Q: What does DFT-PBEsol give for Pt₅Y [#191] (using the YCu₅ cell parameters)?
A: The avg. NN distance rNN is 2.533 Å and the avg. 1NN shell distance (Pt site) is 2.471 Å.

Task: estimate the PBE+D3(BJ) result for CdCl2 [R-3m] (+1.2% biaxial strain in the (0001) plane) (remark: doubtful).
Answer: κL,c(300 K) 0.789 W/m·K

In experiments on GaSb (zincblende, F-43m), the density is 5.62 g/cm³.
Task: estimate the DFT-PBEsol result for wurtzite GaSb [P63mc].
Answer: unit cell dimension a 4.307 Å, lattice parameter c 7.099 Å, calculated density 5.576 g/cm³ and avg. NN distance rNN 2.643 Å

Task: estimate the DFT-r2SCAN result for RhHfGe [#189].
Answer: Allen-Dynes logarithmic average frequency ωln calculated with the r2SCAN functional 10.7 meV, intrinsic London penetration depth calculated with r²SCAN 90 nm, clean-limit coherence length (r2SCAN) 73 nm, spread of SC gap Δ(k) over the FS, r2SCAN 84 % and electron–phonon coupling constant times mean square phonon energy in r2SCAN 139 meV²

Task: estimate the GFN1-xTB (tight binding) result for titanium nitride (TiN) (under uniaxial strain of +3.6% in the [001] direction, other dimensions fixed).
Answer: strain energy 14.33 meV atom⁻¹ and uniaxial stress (+ tensile, − compressive) 11.44 GPa

When ZrTe3 (P21/m) is measured, the density is 6970 kg/m³, or 6.97 g/cm³.
Task: estimate the DFT (LDA) result for zirconium tritelluride (ZrTe₃) [#11].
Answer: calculated density 7.19 g/cm³ and Fermi-level density of states 0.30 per eV per atom

Experiment gives ReFeCa2O6 (P21/c) an ordered moment of 4 μB (monoclinic double perovskite, low-temperature phase 1, for Fe, 2 K, neutron powder diffraction) and a saturation moment per atom of 0.312 μB (polycrystal, 4 K, extraction magnetometry at 30 T).
Task: estimate the DFT-PBE result for double perovskite ReFeCa₂O₆.
Answer: maximum local moment m_max 3.43 μ_B, saturation magnetization 0.30 T, unsigned degree of spin polarisation at EF 100 % and energy by which FM order is favored over the best competing order 34 meV per magnetic atom

Q: What does DFT-PBEsol give for Zn2SeTe [P-4m2] (at 2 GPa)?
A: The minimum optical phonon frequency ω_min at the Γ point (imaginary modes negative) is 55.94 cm-1, the average κL at 300 K is 13.14 W/m·K, the κ_lat ⊥ c at 300 K is 13.58 W/m·K, the κL,c(300 K) is 12.28 W/m·K and the direction-averaged lattice contribution to the thermal conductivity at 300 K with every element isotopically pure is 13.70 W/m·K.

Q: What does r2SCAN+rVV10 give for SrCs₂H₄ [#139]?
A: The enthalpy of formation is -0.4 eV atom⁻¹.

Q: What does r2SCAN+rVV10 give for Hg2NbCl7 [I-4m2]?
A: The total magnetic moment per atom is 0.0 μB per atom.

Q: What does r2SCAN+rVV10 give for MgLiBr₃ [#148]?
A: The enthalpy of formation is -1.7 eV atom⁻¹.

Task: estimate the DFT-r2SCAN result for SnNbSc [#194].
Answer: enthalpy of formation -0.2 eV atom⁻¹

Q: What does r2SCANh give for Ra2MgS3 [Pnma]?
A: The calculated Eg is 3.5 eV.

When Li2GeO3 (orthorhombic, Cmc21) is measured, the refractive index is 1.73 (at 589 nm, single value).
Task: estimate the r2SCAN, of the electrons alone, at long wavelengths result for lithium metagermanate (Li₂GeO₃) [#9].
Answer: refr. index 1.694 and optical anisotropy Δn 0.086

Q: What does PET-OMAD-S (machine-learned potential) give for NaMg2 [Cmcm]?
A: The transverse sound velocity vt of the polycrystalline aggregate is 2.607 km/s and the ΘD (elastic) is 294.8 K.

Q: What does DFT-r2SCAN give for Re₂Y₅O₁₂ [#12]?
A: The maximum local moment m_max is 0.23 μ_B, the saturation magnetization is 0.00 T and the energy by which FM order is favored over the best competing order is -3 meV per magnetic atom.

Q: What does DFT-r2SCAN give for LaAgC₂O₆ [#146]?
A: The calculated smallest direct gap is 3.48 eV.

Task: estimate the DFT-HSE06 result for YBi3O6 [Ia-3] (remark: without LO-TO splitting).
Answer: highest phonon wavenumber at q = 0 (without LO–TO splitting) 539 cm-1

In the lab, CuGaO2 (R-3m) shows a volume of 11.32 Å³/atom (diffraction).
Q: What does vdW-DF-cx give for delafossite CuGaO2 [R-3m]?
A: The volume is 11 Å^3/atom.

Task: estimate the DFT-r2SCAN result for NiHoSb₂ [#129].
Answer: calculated density 8.84 g/cm³, ΔE vs. competing phases 71 meV atom⁻¹ and Fermi-level density of states 0.56 per eV per atom

Task: estimate the PBE+U result for Mn₂EuCSi [#63].
Answer: volume 15 Å^3/atom

Q: What does r2SCAN+U give for Fe₅Co₄Ge₃O₁₆ [#8]?
A: The calculated density is 5.56 g/cm³ and the ΔE vs. competing phases is 4 meV atom⁻¹.

Experimentally, CuAlS2 (I-42d) has a volume of 18.57 Å³/atom (diffraction).
Task: estimate the DFT-HSE06 result for chalcopyrite CuAlS2 [I-42d].
Answer: volume 19 Å^3/atom

Q: What does DFT-r2SCAN give for ZnMgGe [#129]?
A: The calculated density is 5.01 g/cm³, the cohesive energy per atom is 2.47 eV atom⁻¹ and the Fermi-level density of states is 0.222 per eV per atom.

Task: estimate the the RPA on the volume (on PBEsol's orbitals) result for zinc titanium nitride (ZnTiN₂) [#33].
Answer: V0 (RPA) 12.18 Å^3/atom

As measured, Cu (Fm-3m) at ambient pressure has a bulk modulus of 140 GPa (293 K, soft).
Task: estimate the DFT-PBEsol result for copper (Cu) (at 6 GPa).
Answer: bulk modulus B 195 GPa

Task: estimate the r2SCAN+D4 result for As2OI4 [P-1].
Answer: calculated Eg 2.0 eV

Task: estimate the rev-vdW-DF2 result for TiGe2OF6 [C2].
Answer: enthalpy of formation -2.6 eV atom⁻¹

Q: What does r2SCAN+rVV10 give for RbCl₅ [#139]?
A: The volume is 33 Å^3/atom.

Q: What does DFT-PBEsol give for AuInS₃ [#15] (under biaxial strain of +2.4% in the (100) plane)?
A: The calculated Eg is 0.4 eV.

Task: estimate the DFT (LDA) result for YTlSe₂ [#140].
Answer: reciprocal of the direction-averaged inverse hole effective mass 0.502 m₀

Task: estimate the r2SCAN+U result for V₄O₇F [#8].
Answer: total magnetic moment per atom 0.4 μB per atom